Ti₂CaO₅ [Pbam], calculated at 600 K by DFT-r2SCAN → ω at 50% κph accumulation 84 cm-1, ω at 90% κph accumulation 370 cm-1
magnesium nitride [P6₃/mmc] by DFT-HSE06 → calculated Eg 2.51 eV; vs expt.: Mg3N2 (Ia-3): band gap = 2.8 eV
AlGa₂AgLa [Imm2] by DFT-r2SCAN → bulk resistivity at room temperature 22.9 μΩ-cm
In₂Pt₈P [P4/mmm] by DFT-r2SCAN → volume-specific absorption cross-section σ_abs/V of a small sphere in H₂O (400–700 nm) 12 μm²/μm³, volume-specific absorption cross-section σ_abs/V of a small sphere in H₂O (700–1350 nm) 2.9 μm²/μm³
C₁₄H₁₆ [P1̄] by r²SCAN+rVV10 → atomic volume 8.1 A^3/atom; vs expt.: volume = 8.60 Å³/atom (173 K, diffraction)
ZnMoNbHf [P4mm] by DFT-r2SCAN → unscreened free-electron (Drude) plasma energy 4.15 eV, lowest bare plasma energy over all polarisations 3.90 eV, first (lowest) plasmon energy 15.27 eV, percentage of solar radiation absorbed by an opaque slab 43 %, visible light transmittance of a 10 nm film 21 %, width of the hyperbolic frequency range 0.00 eV
In₆PdRhBa₂ [Immm], (101) slab, top layer 2 In, then In by DFT-r2SCAN → work function 3.28 eV
Zn₄SeS₃ [P4̄3m] by DFT-r2SCAN → Vzz at the Zn nucleus 0.40 ×10²¹ V/m², Zn quadrupolar asymmetry parameter ηQ 0.00, magnitude of e²qQ/h at the Zn site 1.19 MHz, highest Zn NQR frequency 0.358 MHz, Vzz at the Se nucleus 0.00 ×10²¹ V/m², Vzz at the S nucleus 1.50 ×10²¹ V/m²
sodium pyrosulfate [P1̄] by DFT-HSE06 → calculated Eg^dir 7.50 eV, bandgap calculated with spin–orbit coupling (SOC) 7.39 eV
InCoTaLi [F4̄3m] by DFT-r2SCAN → calculated Eg^dir 1.47 eV
Zr9Al4O3 [P63/mmc] by DFT-r2SCAN → ε2^inter(0.5 eV) 42, ε2^inter(0.75 eV) 42, ε2^inter(1 eV) 33, ε2^inter(1.25 eV) 30, ε2^inter(1.5 eV) 28, ε2^inter(2 eV) 22
Y₃La₂Ge₄ [P2₁/c] by DFT-r2SCAN → orbital-resolved DOS at EF for La 5d (eV⁻¹ per La atom) 0.53, orbital-resolved DOS at EF for La 4f (eV⁻¹ per La atom) 0.056, orbital-resolved DOS at EF for Y 4d (eV⁻¹ per Y atom) 0.60, orbital-resolved DOS at EF for Ge 4s (eV⁻¹ per Ge atom) 0.016, orbital-resolved DOS at EF for Ge 4p (eV⁻¹ per Ge atom) 0.26
FeCr3(PO4)6 [P1] by r²SCAN+U → mean net atomic charge of Fe from Bader analysis 2.11 e, mean net atomic charge of Cr from Bader analysis 2.27 e, mean net atomic charge of P from Bader analysis 3.90 e, mean net atomic charge of O from Bader analysis -1.35 e
Sr3Fe2O5Br2 [I4/mmm] by r²SCAN+U+rVV10 → F_vib including zero-point energy at 50 K 47 meV/atom, F_vib including zero-point energy at 100 K 44 meV/atom, F_vib including zero-point energy at 200 K 29 meV/atom, F_vib including zero-point energy at 298 K 5 meV/atom, F_vib including zero-point energy at 600 K -109 meV/atom, F_vib including zero-point energy at 1000 K -317 meV/atom
BaTh(PO4)2 [C2/c] by DFT-r2SCAN → static relative permittivity 14.5
OsCa₂H₆ [Fm3̄m], calculated at 300 K by DFT-r2SCAN → lattice thermal conductivity (kL) 14 W m⁻¹ K⁻¹, phonon thermal conductivity of the isotopically pure crystal 15 W m⁻¹ K⁻¹, polycrystalline lattice thermal conductivity (100 nm grain size) 9.4 W m⁻¹ K⁻¹, lattice contribution to the thermal diffusivity 7.4 mm²/s, volumetric specific heat at constant volume 1.95 MJ/(m³ K)
NpNa₂KF₆ [R3] by DFT-r2SCAN → VB1–VB2 splitting in the spin channel of the VBM 0.12 eV
C₁₀H₁₈O₄Pb [P1̄], conduction-band electrons by r²SCAN + spin-orbit coupling (remark: The electrons are so heavy that they may hop rather than move in bands, which the calculation assumes) → thermoelectric power (TEP) at 900 K with doping of 1e+18 per cubic centimetre -726 μV/K, thermoelectric power (TEP) at 900 K with doping of 1e+19 per cubic centimetre -528 μV/K, thermoelectric power (TEP) at 900 K with doping of 1e+20 per cubic centimetre -329 μV/K, thermoelectric power (TEP) at 900 K with doping of 1e+21 per cubic centimetre -127 μV/K
Pu₃FeK₂O₁₂ [C2/m] by DFT-HSE06 → calculated Eg 2.07 eV
hexagonal Mg(101̄1) on top of rock-salt NiO(100) by r²SCAN+rVV10 → smallest cross-interface atomic separation 2.00 Å, interface dipole barrier 0.08 eV
orthorhombic Bi₂SiO₅(100)/monoclinic InGa₃N₄(010) [wurtzite (11-20)] heterojunction by r²SCAN+rVV10 with HSE06 band edges → VBO (film relative to the substrate) -0.88 eV
Au₂Pt [C2/m] by EAM (force field) → lowest zone-center optical phonon frequency (negative if imaginary) 74.97 cm-1
YPt4In4 [P63/mmc] by DFT-r2SCAN → rms vibrational amplitude of yttrium along a single axis at T = 298 K 0.076 Å, rms vibrational amplitude of platinum along a single axis at T = 298 K 0.083 Å, rms vibrational amplitude of indium along a single axis at T = 298 K 0.086 Å
AlMg₂CuTe₄ [I4̄], wavelength: 355, thickness: 2000, diameter: 80, bias: 5, gap: HSE06, bands: hse06 by HSE06, with r²SCAN's spin-orbit correction → calculated photodiode band gap 2.41 eV